Calculated properties

1. cubic Sr6HfO8 in Fm-3m: r2SCAN0 calculated smallest valence-to-conduction band separation at the same k-point 6.15 eV, D_calc 5.38 g/cm^3, signed distance to the hull of all other phases (positive above) 23 meV atom⁻¹
2. K2WO4 in C2/m: hybrid DFT (HSE06) calculated smallest valence-to-conduction band separation at the same k-point 6.40 eV, calculated energy gap including spin-orbit interaction 6.20 eV
3. AgCdGaTe3 in Cm: HSE06+D3 calculated smallest valence-to-conduction band separation at the same k-point 0.84 eV, calculated energy gap including spin-orbit interaction 0.69 eV, D_calc 6.07 g/cm^3, signed distance to the hull of all other phases (positive above) 24 meV atom⁻¹
4. monoclinic YCoB5O10 in P21/c: hybrid DFT (HSE06) calculated smallest valence-to-conduction band separation at the same k-point 5.05 eV
5. cubic potassium hexafluorotantalate in Fm-3m: hybrid DFT (HSE06) calculated smallest valence-to-conduction band separation at the same k-point 8.79 eV, calculated energy gap including spin-orbit interaction 8.64 eV, calculated minimum direct band gap with spin-orbit coupling 8.64 eV
6. tetragonal Na7O2At3 in I4/mmm: hybrid DFT (HSE06) calculated smallest valence-to-conduction band separation at the same k-point 2.82 eV, calculated energy gap including spin-orbit interaction 2.53 eV, calculated minimum direct band gap with spin-orbit coupling 2.53 eV
7. RbLiMoO4 in Cc: hybrid DFT (HSE06) calculated smallest valence-to-conduction band separation at the same k-point 6.16 eV, calculated energy gap including spin-orbit interaction 6.13 eV
8. rhombohedral CsLi2ScI6 in R-3: hybrid DFT (HSE06) calculated smallest valence-to-conduction band separation at the same k-point 3.56 eV, calculated energy gap including spin-orbit interaction 3.12 eV, calculated minimum direct band gap with spin-orbit coupling 3.19 eV
9. marcasite-type osmium diphosphide in Pnnm, r2SCAN-optimized structure: G0W0@r2SCAN, plus r2SCAN's shift by spin-orbit coupling calculated smallest valence-to-conduction band separation at the same k-point 1.36 eV
10. monoclinic Tl2Sb2O(AsO4)2 in P21/c: DFT (r2SCAN) calculated smallest valence-to-conduction band separation at the same k-point 3.35 eV
11. monoclinic InRuO4 in P2/c: hybrid DFT (HSE06) calculated smallest valence-to-conduction band separation at the same k-point 2.29 eV
12. orthorhombic BaCu(PO4)Cl in P212121: hybrid DFT (HSE06) calculated smallest valence-to-conduction band separation at the same k-point 3.51 eV
13. orthorhombic RaSbO2Br in Cmcm: hybrid DFT (HSE06) calculated smallest valence-to-conduction band separation at the same k-point 3.62 eV, calculated energy gap including spin-orbit interaction 3.59 eV, calculated minimum direct band gap with spin-orbit coupling 3.61 eV
14. orthorhombic Ag2GeSeS2 in Cmc21: DFT (r2SCAN) calculated smallest valence-to-conduction band separation at the same k-point 0.85 eV
15. monoclinic Na2In2GeSe6 in Cc: rVV10 calculated smallest valence-to-conduction band separation at the same k-point 1.10 eV; vs experiment: band gap 2.47 eV (powder, UV-vis-NIR diffuse reflectance)
16. orthorhombic Na2CuF5 in Imm2: hybrid DFT (HSE06) calculated smallest valence-to-conduction band separation at the same k-point 3.53 eV
17. tetragonal magnesium silver antimonide in I-4c2: DFT (r2SCAN) calculated smallest valence-to-conduction band separation at the same k-point 0.65 eV, calculated energy gap including spin-orbit interaction 0.23 eV; vs experiment: band gap 0.16 eV (estimate from experiment)
18. orthorhombic Mg2SnSe4 in Pnma: hybrid DFT (HSE06) calculated smallest valence-to-conduction band separation at the same k-point 2.37 eV, calculated energy gap including spin-orbit interaction 2.24 eV, calculated minimum direct band gap with spin-orbit coupling 2.24 eV
19. BaGe2F6 in C2/c: hybrid DFT (HSE06) calculated smallest valence-to-conduction band separation at the same k-point 5.87 eV, calculated energy gap including spin-orbit interaction 5.73 eV
20. monoclinic InZr2SiN5 in P2/c: DFT (r2SCAN) calculated smallest valence-to-conduction band separation at the same k-point 1.34 eV
21. Mg2CdBr6 in P-31m: hybrid DFT (HSE06) calculated smallest valence-to-conduction band separation at the same k-point 4.73 eV, calculated energy gap including spin-orbit interaction 4.61 eV
22. tetragonal Rb2CaEuSb2 in P-4m2: hybrid DFT (HSE06) calculated smallest valence-to-conduction band separation at the same k-point 1.98 eV
23. orthorhombic ZnBeSe2 in Pna21: r2SCAN+rVV10 calculated smallest valence-to-conduction band separation at the same k-point 3.18 eV
24. tetragonal Rb2PbCoO4 in I-4: hybrid DFT (HSE06) calculated smallest valence-to-conduction band separation at the same k-point 1.37 eV, calculated energy gap including spin-orbit interaction 1.14 eV
25. monoclinic CsLiMnCl4 in P21/m: hybrid DFT (HSE06) calculated smallest valence-to-conduction band separation at the same k-point 5.48 eV
26. ZnInPS in R3m: hybrid DFT (HSE06) calculated smallest valence-to-conduction band separation at the same k-point 1.68 eV, calculated energy gap including spin-orbit interaction 1.63 eV, D_calc 4.37 g/cm^3, signed distance to the hull of all other phases (positive above) 64 meV atom⁻¹
27. calciotantite (CaTa4O11), r2SCAN-optimized structure: hybrid DFT (HSE06) calculated smallest valence-to-conduction band separation at the same k-point 5.22 eV; vs experiment: band gap 4.4 eV (powder)
28. monoclinic Ba4SiBr4 in C2/m: hybrid DFT (HSE06) calculated smallest valence-to-conduction band separation at the same k-point 1.08 eV, calculated energy gap including spin-orbit interaction 1.01 eV
29. monoclinic Ir2OsAs2S4 in P21/c, spin polarisation off: DFT (r2SCAN) calculated smallest valence-to-conduction band separation at the same k-point 1.06 eV
30. Bi2MnTe4 in R-3m: hybrid DFT (HSE06) calculated smallest valence-to-conduction band separation at the same k-point 1.19 eV; vs experiment: band gap 0.17 eV (single crystal, 30 K, infrared interband onset)
31. orthorhombic Ni2CoV2O8 in Cmce: hybrid DFT (HSE06) calculated smallest valence-to-conduction band separation at the same k-point 3.35 eV
32. monoclinic FeGa2(PO4)3 in C2: r2SCAN+U calculated smallest valence-to-conduction band separation at the same k-point 3.31 eV